DFT results

Crystal  Symmetry  System  Functional  V/N [A^3/atom]  measured
HfCoPdGa  F-43m  -  r2SCAN meta-GGA  15.2  -
AlLiSe2  I-42d, No. 122  -2.4% [100] uniaxial strain  DFT (PBEsol)  22.9  -
Ga3AuCa3  C2/m, No. 12  -  r2SCAN meta-GGA  24.1  -
AlInO3  R-3, No. 148  -  r2SCAN meta-GGA  10.5  -
AgHI2  Pccm, No. 49  -  r2SCAN+rVV10  29.9  -
Bi2Te3-type In2Te3  -  -  rVV10  32.2  In2Te3 (F-43m): volume = 35.18 Å³/atom (diffraction)
GaRuSc  Imma, No. 74  -  r2SCAN meta-GGA  16.4  -
Zr3Si  P4_2/n, No. 86  -  r2SCAN meta-GGA  20.6  -
ZrSiSe4  P21/c  -  r2SCAN+rVV10  26.1  -
AlCuBaF6  P312, No. 149  at 1.5 GPa  MACE-MPA-0 (machine-learned potential)  15.5  -
Hg4SeS2Te  Pm, No. 6  -  r2SCAN meta-GGA  29.2  -
CrLi4SbO6  C2, No. 5  -  r2SCAN+U  9.2  -
Hg2Cd2Se3S  C2, No. 5  -  HSE06 hybrid DFT  28.3  -
Al7InN5As3  Pm, No. 6  -  AM05  14.9  -
Sr3Ga2Si  Pnma  -  r2SCAN meta-GGA  30.5  -
Al3InN3As  Cm, No. 8  -  WC  16.6  -